Simulation summary

Calculations on Tl2Be5S6 (P-4m2) with r2SCAN meta-GGA yield a calculated density of 4.58 g cm⁻³, an E_hull (compound itself excluded from the hull) of 202 meV atom⁻¹ and a cohesive energy per atom of 3.98 eV per atom.
With r2SCAN meta-GGA, we obtain for AlB2-type vanadium diboride (No. 191) a volume per atom of 8 Å³ per atom. In the lab, it shows a volume of 7.93 Å³/atom (295 K, diffraction).
With r2SCAN meta-GGA, we obtain for Zr₃ReOs₂Sn₃ (No. 189) a total magnetic moment per atom of 0.0 μB/atom.
With PBEsol with the coupling to phonons, we obtain for Hf₂MoB₂ (No. 65) a linear specific heat coefficient of 10.88 mJ/(mol K²).
Calculations on 4H-SiC grown at T = 1800 °C with anion share 0.8 and doped with Al to 10^19.5 cm^-3 with r2SCAN yield a log₁₀(p/cm⁻³) of 18.75, an acceptor energy level of 0.160 eV, a log10 of the compensating charge density in e/cm³ of 13.92 and a supersaturation (μ − μ_sat) of -0.629 eV.
Calculations on MoZnB (No. 63) with r2SCAN meta-GGA yield a volume per atom of 12 Å³ per atom.
With r2SCAN+rVV10, we obtain for Li₂ZnO₂ (No. 137) a volume per atom of 9 Å³ per atom.
Calculations on a sheet of HfSnS₂Se₂ (No. 6) (1 layer) with PET-OMat-S+D3(BJ) (machine-learned potential) yield a cleavage energy Ecl of 0.3 J m⁻².
Calculations on 1T-Nb₂CS₂ with r2SCAN+rVV10 yield a volume per atom of 16 Å³ per atom. In the lab, Nb2CS2 (P-3m1) shows a volume of 15.82 Å³/atom (diffraction).
With PBE+D3(BJ), we obtain for a sheet of beta-InSe (P63/mmc) (2 layers) a cleavage energy Ecl of 0.3 J m⁻².
With DFT (PBE), we obtain for PbVTe₃ (No. 63) a largest site-resolved magnetic moment of 1.16 μB, a μ_0M_s of 0.00 T, a magnitude of the spin polarization at the Fermi level of 0.0 % and an energy of the lowest non-ferromagnetic order relative to the ferromagnetic state of -14 meV per magnetic atom.
With r2SCANh, we obtain for DyCuS2 (Pnma) a calculated density of 5.83 g cm⁻³ and an E_hull (compound itself excluded from the hull) of -12 meV atom⁻¹.
With DFT (PBE), we obtain for LaSi₂TaO₈ (No. 119) a mh* (harmonic average over directions) of 1.264 mₑ.
With PBEsol+DMFT at 600 K, paramagnetic, we obtain for Li₄MgNi₃O₈ (No. 166) (double counting: following, kelvin: 600) a DMFT bandgap Eg in the PM phase of 0.0 eV, a m*/m_DFT from DMFT of 2.3, a Sommerfeld constant per formula unit calculated within DMFT of 48.5 mJ/(mol K²), a max. long-lived local moment mz (DMFT, PM phase) of 0.6 μB and a largest unscreened (instantaneous) local moment along one axis within DMFT of 1.28 μB.
Calculations on Be2MnO3 (Cc) (double counting: following, kelvin: 600) with PBEsol+DMFT at 600 K yield a magnetic-ion character at the poorer band edge in DMFT, set to 0 if gapless or if a wide band determines the gap of 66 %.
With r2SCAN meta-GGA, we obtain for Hf₉Mo₄B (No. 194) a formation energy of -0.2 eV per atom.